DFT results

| formula | symmetry | functional | calculated minimum direct band gap [eV] | experiment |
|---|---|---|---|---|
| LiCrO2 | C2/m, no. 12 | r²SCAN+U | 2.75 | - |
| SrO | P63/mmc, no. 194 | DFT (r2SCAN) | 3.69 | SrO (Fm-3m): smallest direct gap = 5.79 eV (at X, at an unstated temperature, by optical measurements, on a single crystal) |
| Pd2P2O7 | P-31m | hybrid DFT (HSE06) | 3.19 | - |
| TaICl3 | Immm | hybrid DFT (HSE06) | 2.15 | - |